Calculated properties

Formula; Space group; System; Method; Result; observed
anti-Th3P4-type Y₄Sb₃; -; -; DFT (r2SCAN); formation energy -1.19 eV/atom; -
TiW2; I4/mmm; -; DFT-PBEsol; "300 K lattice-scattering resistivity in the basal plane 9.698 μΩ·cm; phonon-limited resistivity along the c axis at 300 K 21.45 μΩ·cm; λe-ph 0.562; electron mean free path at 300 K 6.841 nm"; -
B2 VRu; No. 221; NM calculation; DFT (r2SCAN); "crystallographic density Dx 9.48 g cm⁻³; E_coh 5.76 eV/atom; DOS at the Fermi level 1.48 per eV per atom"; -
Na₂S; No. 129; -; DFT (r2SCAN); formation energy -1.20 eV/atom; Na2S (cubic, Fm-3m): formation enthalpy -372 kJ/mol (298 K)
B2 PdCu; -; -2% uniaxial deformation along [110]; DFT-PBEsol; "crystallographic density Dx 10.90 g cm⁻³; average distance from each atom to its closest neighbor 2.554 Å; minimum first-shell distance around Cu 2.554 Å; d_max from Cu to its first coordination shell 2.572 Å; average transverse strain 0.847 %"; -
CuSeO4·H2O; P-1; -; r2SCAN+rVV10; volume per atom 10.3 Å^3/atom; volume 10.67 Å³/atom (diffraction)
Hg₂SbF₇; No. 10; -; r2SCAN+D4; net magnetic moment μ 0.00 μB/atom; -
PtCd; No. 123; -; DFT-PBEsol; formation energy -0.31 eV/atom; -